Crystal	Space group	Theory	Volume [Å³/atom]	experiment
Ce4AmN5	I4/mmm	DFT-r2SCAN	16.2	-
ordered InTe0.5S2.5	P3m1	r2SCAN+rVV10	24.4	-
Y2MnGa8	P4/mmm	DFT-r2SCAN	18.5	-
Ti2MoCr	R-3m	DFT-r2SCAN	15.7	-
Sr4Pd3P	Pmm2	DFT-r2SCAN	27.4	-
SrNi3Ge2	P6_3/mmc	DFT-r2SCAN	16.6	-
RbLiWO4	I-4	r2SCAN0	18.5	-
PtTl2	I4/mcm	DFT-r2SCAN	22.6	volume 21.58 Å³/atom (diffraction)